Task: estimate the DFT-r2SCAN result for the (110) surface of Cu2SiO3 [P-42m].
Answer: surface ionization energy 5.33 eV

Task: estimate the DFT-HSE06 result for Al2 Bi1 La1 O6(110) [Imm2] (Bi0.5O1.5 (out of BiO2) termination above Al, from the bulk band edges).
Answer: surface ionization energy 7.36 eV

Q: What does DFT-r2SCAN give for the (0001) surface of SrZr4(AsO4)6 [R-3] (ending in Zr over 3 O and 3 O, from the bulk band edges)?
A: The surface ionization energy is 7.98 eV.

Task: estimate the DFT-HSE06 result for Bi1 Cd1 Cl1 S2(010) [C2/m] (7.9 Å slab).
Answer: surface ionization energy 6.75 eV

Q: What does DFT-r2SCAN give for K2 O6 Pb1 U1(100) [Fm-3m]?
A: The surface ionization energy is 4.79 eV.

Task: estimate the r2SCAN+rVV10 result for the (010) surface of InGa2AlO6 [C2/c] (9.0 Å film).
Answer: surface ionization energy 6.92 eV

Q: What does DFT-r2SCAN give for Ba1 Ge7 P12(10-11) [R-3] (Ba termination above Ge, from the bulk band edges)?
A: The surface ionization energy is 3.52 eV.

Q: What does DFT-r2SCAN give for ThCr2Si2-type BaRu2As2(101) [I4/mmm] (3.9 Å slab)?
A: The surface ionization energy is 4.31 eV.

Q: What does r2SCAN+U give for the (001) surface of Ca2AlMoO6 [P21/c] (ending in Ca2O2 over 2 O, from the bulk band edges)?
A: The surface ionization energy is 3.11 eV.

Q: What does DFT-r2SCAN give for lithium diselenide(001) [P-1]?
A: The surface ionization energy is 5.10 eV.

Q: What does DFT-PBEsol give for Nowotny–Juza lithium zinc arsenide(110) (8.3 Å slab)?
A: The surface ionization energy is 3.98 eV.

Task: estimate the r2SCAN+rVV10 result for C8H9CoNO6(110) [P-1] (H (out of HON) termination above 2 H (out of 3 H), H (out of 3 H), ON (out of HON) and 2 H, from the bulk band edges).
Answer: surface ionization energy 4.73 eV

Task: estimate the DFT-r2SCAN result for Ba3 Cu2 Er2 O10 Pt1(100) [C2/m] (ErO2 termination above O, from the bulk band edges) (remark: 4f levels left out).
Answer: surface ionization energy 3.52 eV

Q: What does DFT-r2SCAN give for strontium thiogallate(011) [Cccm] (2 S termination above Ga, from the bulk band edges)?
A: The surface ionization energy is 6.67 eV.

Task: estimate the DFT-r2SCAN result for La3 O6 Y1(10-11) [R-3] (half a layer of Y termination above O, from the bulk band edges).
Answer: surface ionization energy 4.06 eV

Task: estimate the DFT-r2SCAN result for Au2 Se4 Sn1 Sr1(011) [C222_1].
Answer: surface ionization energy 5.76 eV

Task: estimate the DFT-r2SCAN result for lanthanum fluoride(10-10) [P6_3cm] (F termination above LaF, F and LaF3, from the bulk band edges).
Answer: surface ionization energy 8.17 eV
Experimentally, LaF3 (P-3c1) has a surface ionisation energy of 11.7 eV (film, ultraviolet photoemission threshold).

Task: estimate the DFT (LDA) result for the (110) surface of BaYAgSe3 [Cmcm] (8.1 Å film).
Answer: surface ionization energy 4.87 eV

Task: estimate the HISS+SOC result for a (010) film of Rb2AgNbS4 (about 14 Å thick, with Te for the outermost S).
Answer: ionization energy 5.44 eV

Q: What does r2SCAN+U give for the (10-10) surface of RbNiCl3 [P63/mmc] (ending in Rb over Cl, from the bulk band edges)?
A: The surface ionization energy is 6.31 eV.

Task: estimate the DFT-r2SCAN result for Ca2 F2 O2(110) [C2/m] (F termination above Ca, from the bulk band edges).
Answer: surface ionization energy 6.44 eV

Task: estimate the DFT-HSE06 result for B2 La1 Li1 O6 Rb2(001) [P2_1/c] (BO termination above Rb, from the bulk band edges).
Answer: surface ionization energy 5.51 eV

Task: estimate the r2SCAN+U result for the (10-11) surface of NiPdF6 [R-3] (ending in half a plane of Ni over F, from the bulk band edges).
Answer: surface ionization energy 9.72 eV

Q: What does DFT-HSE06 give for the (100) surface of AgHg2BS4 [Pmn21] (ending in S over Hg, from the bulk band edges)?
A: The surface ionization energy is 6.33 eV.

Task: estimate the r2SCAN+U result for Mn5 O12 Si1(11-1) [P-1].
Answer: surface ionization energy 7.49 eV

Q: What does r2SCAN+rVV10 give for a two-dimensional (2D) nanosheet of palladium selenite [C2/m] (3L)?
A: The surface ionization energy is 5.03 eV.

Task: estimate the DFT-r2SCAN result for La1 O8 V2 Y1(110) [I-4m2] (2 O termination above YV, from the bulk band edges).
Answer: surface ionization energy 8.23 eV

Task: estimate the DFT-r2SCAN result for Bi1 Ga1 O3(010) [Pcca].
Answer: surface ionization energy 4.88 eV

Q: What does DFT-r2SCAN give for Ba6 O18 W3 Y2(0001) [R-3m] (Ba termination above 3 O, from the bulk band edges)?
A: The surface ionization energy is 5.01 eV.

Q: What does DFT-r2SCAN give for Be3 Se4 Zn1(310) [P-43m] (Zn (out of ZnBeSe2) termination above Se (out of Be2Se2), ZnBeSe (out of ZnBeSe2), BeSe2 (out of Be2Se2) and ZnBeSe2, from the bulk band edges)?
A: The surface ionization energy is 5.28 eV.

Task: estimate the r2SCAN+rVV10 result for anti-Ruddlesden–Popper Ca4Bi2O(110) (half a layer of Ca termination above Ca2Bi2O, from the bulk band edges).
Answer: surface ionization energy 2.65 eV

Task: estimate the DFT-HSE06 result for Ag2 Ga2 S1 Se3(001) [C2] (Ag termination above Se, from the bulk band edges).
Answer: surface ionization energy 5.92 eV